DFT results

compound  space group  case  theory  remark  result  experiment
Al<sub>2</sub>NiMg  Cmcm  -  PET-OMAD-S (machine-learned potential)  -  lowest optical-branch frequency at the BZ center (negative for an imaginary mode) 119.8 1/cm; average linear thermal expansion coefficient at 300 K 14.18 10⁻⁶/K; average Grüneisen parameter at 300 K 1.497; Cp (300 K) 91.84 J/(mol K); absolute entropy at 298.15 K 103.12 J/(mol K)  -
Ta<sub>3</sub>TiSi<sub>2</sub>  Fmm2  -  PBEsol+DMFT  -  γ 9.492 mJ/(mol K²)  -
In<sub>5</sub>MgSr<sub>6</sub>  Immm  -  r²SCAN  -  ΔE<sub>hull</sub> 26 meV/atom; cohesive energy E<sub>c</sub> 2.51 eV atom⁻¹; Fermi-level density of states 0.49 per eV per atom; bare Sommerfeld coefficient 13.8 mJ/(mol K²); mass per unit volume 4.61 g/cm³  -
InVBr4  C2/m  -  r2SCAN+U+rVV10  -  ΔE<sub>hull</sub> 91 meV/atom; Fermi-level density of states 0.08 per eV per atom; bare Sommerfeld coefficient 1.14 mJ/(mol K²); mass per unit volume 4.69 g/cm³  -
NaCl-type CaSe  -  -  GGA-PBEsol  -  average linear thermal expansion coefficient at 300 K 14.70 10⁻⁶/K; average Grüneisen parameter at 300 K 1.474; Cp (300 K) 48.48 J/(mol K); absolute entropy at 298.15 K 69.60 J/(mol K)  heat capacity = 48.1 J/(mol K) (B1, 298.15 K), standard entropy = 67 J/(mol K) (single crystal, 298 K)
Cr<sub>6</sub>O<sub>11</sub>  P-1  -  HSE06, harmonic, at constant volume  -  HSE06 harmonic constant-volume heat capacity C<sub>V</sub> at 298 K 296 J/(mol K)  -
melt-quenched amorphous Fe<sub>0.68</sub>B<sub>0.16</sub>Ni<sub>0.14</sub>Si<sub>0.02</sub>  -  -  r²SCAN  a learned potential made the glass  vibrational entropy at 300 K 3.10 k_B per atom; zero-point energy 46.5 meV/atom  -
Cu<sub>3</sub>Ba<sub>2</sub>S<sub>5</sub>  Cmmm  (001) in-plane biaxial strain of +3%  PBEsol+DMFT  -  γ 9.99 mJ/(mol K²)  -
Zn<sub>3</sub>Pd<sub>5</sub>Sr<sub>4</sub>  P-6m2  -  r²SCAN  -  ΔE<sub>hull</sub> 58 meV/atom; cohesive energy E<sub>c</sub> 3.24 eV atom⁻¹; Fermi-level density of states 0.43 per eV per atom; bare Sommerfeld coefficient 12.1 mJ/(mol K²); mass per unit volume 6.26 g/cm³  -
Zr<sub>8</sub>C<sub>3</sub>ON<sub>4</sub>  R-3m  -  r²SCAN  -  ΔE<sub>hull</sub> 20 meV/atom; cohesive energy E<sub>c</sub> 7.39 eV atom⁻¹; Fermi-level density of states 0.27 per eV per atom; bare Sommerfeld coefficient 10.1 mJ/(mol K²); mass per unit volume 6.98 g/cm³  -
TaTi<sub>7</sub>C<sub>8</sub>  Fm-3m  -  r2SCAN+DMFT at 600 K with a fixed double counting  -  percentage of magnetic-ion-derived states at the poorer edge of the DMFT gap E<sub>g</sub>, reported as 0 if E<sub>g</sub> is zero or set by a wide band 0.00 %; electronic heat capacity coefficient by DMFT 6 mJ/(mol K²)  -
Bi<sub>2</sub>O<sub>2</sub>Se  I4/mmm  -  GGA-PBEsol  -  lowest optical-branch frequency at the BZ center (negative for an imaginary mode) 54.73 1/cm; average linear thermal expansion coefficient at 300 K 16.52 10⁻⁶/K; α<sub>⊥c</sub>(300 K) 14.82 10⁻⁶/K; linear thermal expansion coefficient parallel to the c axis at 300 K 19.91 10⁻⁶/K; average Grüneisen parameter at 300 K 2.086; Cp (300 K) 115.70 J/(mol K)  linear thermal expansion coefficient = 28.2 10⁻⁶/K (along c, 298 to 398 K, X-ray diffraction)